Computed values

At the r²SCAN level, Ba2SrBiO6 (P21/c) shows a μ_0M_s of 0.067 T and a DOS spin polarization at EF of -100 %.

At the r²SCAN with spin–orbit coupling level, hole carriers in calcium silver vanadium oxide (CaAgVO4) (Pnma) shows a thermoelectric power (TEP) at 300 K with doping of 1e+18 per cubic centimetre of 693 μV K⁻¹, a thermoelectric power (TEP) at 300 K with doping of 1e+19 per cubic centimetre of 495 μV K⁻¹, a thermoelectric power (TEP) at 300 K with doping of 1e+20 per cubic centimetre of 302 μV K⁻¹ and a thermoelectric power (TEP) at 300 K with doping of 1e+21 per cubic centimetre of 137 μV K⁻¹.

According to r²SCAN, Ge11Si18P3 (P1) has a Ge 4s orbital occupancy per atom of 1.3, an occupied Ge 4s band centre relative to EF of -10.26 eV, a Ge 4p orbital occupancy per atom of 2.7, an occupied Ge 4p band centre relative to EF of -4.74 eV, a Si 3p orbital occupancy per atom of 2.7 and an occupied Si 3p band centre relative to EF of -4.93 eV.

At the r²SCAN shifted to the HSE06 gap level, lanthanum actinium neptunium nitride (LaAcNpN4) (I4mm) shows a n(0) of 2.94, a high-frequency dielectric constant of 8.66, a refractive index at 589 nm of 3.34, a long-wavelength Δn of 0.105, a Δn(589 nm) of 0.150 and an absorption threshold for vertical transitions at α = 1 μm⁻¹ of 2.25 eV.

According to r²SCAN, the Ba-Rh-In compound BaRh2In9 (P6/mmm) has an unscreened plasma energy of the conduction electrons of 2.92 eV, a smallest principal Drude plasma energy ħω_p of 2.61 eV, an energy of the lowest plasmon mode of 11.92 eV, a plasmonic FOM (−Re ε/Im ε) at 633 nm of 0.25, a solar absorptance at zero transmittance of 36 % and a T_lum (film thickness 10 nm) of 17 %.

According to LAK, CsLiSeO4 (F-43m) has a volume per atom of 19.2 Å³/atom.

According to r²SCAN, the Y-Mg-Ir compound YMg5Ir (Cmcm) has a reflectance dip wavelength of 510 nm and a reflectivity at the dip of 59 %.

At the r²SCAN+U level, Na4NpO2(CO3)3 (Cc) shows an energy above the hull (EAH) of 0.0 meV/atom and a ρ_calc of 3.80 g/cm³.

According to r²SCAN+D4, SrGeO3 (Pm-3m) has an incompressibility of 196 GPa. In the lab, SrGeO3 (Pm-3m) shows a bulk modulus of 194 GPa (powder X-ray diffraction in a diamond anvil cell).

According to r²SCAN, chalcopyrite ZnGeAs2 has a hole Fröhlich coupling constant of 0.073 and a Frohlich parameter (electron) of 0.032.

According to r²SCAN, the Sc-Ni compound ScNi5 (P6/mmm) has a 298 K rms displacement ⟨u_c²⟩^(1/2) of scandium atoms of 0.124 Å, an rms displacement of Sc perpendicular to c at 298 K of 0.081 Å, a 298 K rms displacement ⟨u_c²⟩^(1/2) of nickel atoms of 0.065 Å and an rms displacement of Ni perpendicular to c at 298 K of 0.080 Å.

According to MACE-MPA-0 (machine-learned potential), Tl2PdCl3Br (Amm2) (+0.8% uniaxial strain along [001]) has an E(ε) − E(0) of 0.081 meV/atom and a stress along the uniaxial loading direction (positive for tension) of 0.103 GPa.

According to rev-vdW-DF2, aluminum selenide (Al3Se4) (R-3m) (on the lattice of In3Se4) has a density of states within about 0.2 eV of the Fermi energy of 0.199 states/eV per atom.

According to r²SCAN, the W-Ni-Sn compound WNi6Sn (Pmm2) has a H adsorption energy (r2SCAN) of -0.78 eV, a Cl adsorption energy (r2SCAN) of -1.74 eV and an E_ads(H) − E_ads(Cl) (r2SCAN) of 0.97 eV.

According to r²SCAN, ZrZnGe (Pnma) has an unscreened plasma energy of the conduction electrons of 2.27 eV, a smallest principal Drude plasma energy ħω_p of 2.10 eV, an energy of the lowest plasmon mode of 16.99 eV, a solar absorptance at zero transmittance of 45 %, a T_lum (film thickness 10 nm) of 22 % and a spectral width of the indefinite-permittivity range of 0.00 eV.

At the r²SCAN level, V2MoSi6 (C222) shows a formation enthalpy of -0.46 eV per atom.

According to r²SCAN+rVV10, C8H6O6Pb (P-1) has an elastic tensor component C24 of -11.6 GPa, an elastic tensor component C25 of 2.2 GPa, an elastic tensor component C26 of -5.3 GPa, an elastic tensor component C34 of -12.3 GPa, an elastic tensor component C35 of -7.2 GPa and an elastic tensor component C36 of -0.9 GPa.

At the GGA-PBEsol level, ordered LuTe0.5S0.5 (R-3m) shows an incompressibility of 87 GPa.

At the r²SCAN+rVV10 level, C12H8O2S (P21) shows a density of states effective mass for electrons of 11 m₀, a conduction band effective density of states Nc at 300 K of 9e+20 per cm³, an E_CB2 − E_CB1 of 0.00 eV, an effective hole mass of 3.7 m₀, a DOS effective mass m*_DOS (holes) of 5.6 m₀ and a 300 K effective density of valence-band states NV of 3.3e+20 per cm³.

According to r²SCAN, the Ti-Ta-Rh compound TiTa2Rh9 (P4/mmm) has a mean imaginary part of the interband dielectric function from 800 to 2500 nm of 34.

At the r²SCAN level, RuSb (Pnma) shows a formation enthalpy of -0.16 eV per atom.

At the r²SCAN level, ordered Zr0.5Ti0.5 (Amm2) shows a Zr 4d orbital occupancy per atom of 3.2, an occupied Zr 4d band centre relative to EF of -1.57 eV, a Ti 3d orbital occupancy per atom of 2.9 and an occupied Ti 3d band centre relative to EF of -1.32 eV.

According to r²SCAN+rVV10, monolayer antimonene stacked on monolayer MoTeSe has a binding energy between the layers of 14.5 meV/Å^2, an interlayer distance of 3.59 Å and an interface dipole potential step of -0.115 eV.

According to r²SCAN, LaYCo10 (Pmmm) has a La 5d orbital occupancy per atom of 2.6, an occupied La 5d band centre relative to EF of -2.83 eV, a La 4f orbital occupancy per atom of 0.2, an occupied La 4f band centre relative to EF of -1.85 eV, an Y 4d orbital occupancy per atom of 2.3 and an occupied Y 4d band centre relative to EF of -2.91 eV.